{"formula": "AlCd2AgS4", "sg": "I-42m, no. 121", "xc": "SevenNet-0 (machine-learned potential)", "average volume per atom [Å³/atom]": 24.0}
{"formula": "Rb2ScRuO6", "sg": "Fm-3m", "xc": "DFT-LDA", "average volume per atom [Å³/atom]": 12.5}
{"formula": "Pd3PtNi6", "sg": "Pm", "case": "Pm order with 54% unlike pairs", "xc": "DFT (PBEsol)", "average volume per atom [Å³/atom]": 12.3}
{"formula": "Zr3PbO", "sg": "Cmcm", "xc": "r2SCAN meta-GGA", "average volume per atom [Å³/atom]": 18.7}
{"formula": "tetragonal zircon bismuth orthovanadate", "sg": "I41/amd, no. 141", "case": "+1.5% (001) biaxial strain", "xc": "HISS", "average volume per atom [Å³/atom]": 14.4, "observed": "unstrained BiVO4 (I41/amd): volume 14.63 Å³/atom (diffraction)"}
{"formula": "Mg3Sn5", "sg": "Pmmm", "xc": "DFT (PBEsol)", "remark": "doubtful: it relaxed to a cell whose proportions differ from the given one's by over 8%", "average volume per atom [Å³/atom]": 24.1}
{"formula": "AlGaTaTi", "sg": "Pmmm, no. 47", "xc": "DFT (PBEsol)", "average volume per atom [Å³/atom]": 15.7}
{"formula": "Zr2BaSe4", "sg": "Cmcm, no. 63", "xc": "r2SCAN+rVV10", "average volume per atom [Å³/atom]": 25.4}
{"formula": "AlBP2", "sg": "R3m", "xc": "r2SCAN-L", "average volume per atom [Å³/atom]": 16.0}
{"formula": "YbP5", "sg": "P21", "xc": "r2SCAN meta-GGA", "average volume per atom [Å³/atom]": 20.0}
{"formula": "Ti12Sr16O39", "sg": "P1, no. 1", "xc": "r2SCAN+U", "average volume per atom [Å³/atom]": 12.9}
{"formula": "epsilon-elemental iron", "case": "-0.75% (11-20) biaxial strain", "xc": "r2SCAN+rVV10", "average volume per atom [Å³/atom]": 9.7, "observed": "unstrained Fe (Im-3m): volume 11.76 Å³/atom (298 K, diffraction)"}
{"formula": "Ga2ScLa", "sg": "Cmmm, no. 65", "xc": "vdW-DF2", "average volume per atom [Å³/atom]": 24.4}
{"formula": "L12 Pt3Sn", "sg": "Pm-3m", "case": "-1% uniaxial strain along [111]", "xc": "HSE06 hybrid DFT", "average volume per atom [Å³/atom]": 16.1, "observed": "unstrained Pt3Sn (Pm-3m): volume 16.00 Å³/atom (diffraction)"}
{"formula": "Sn2W", "sg": "I4/mcm, no. 140", "xc": "PET-OMAD-S (machine-learned potential)", "average volume per atom [Å³/atom]": 20.5}
{"formula": "cubic mercury(II) fluoride", "xc": "PET-OMat (a learned potential that was trained on PBE), at its own relaxed structure and not DFT's", "average volume per atom [Å³/atom]": 15.0, "observed": "volume 14.17 Å³/atom (diffraction)"}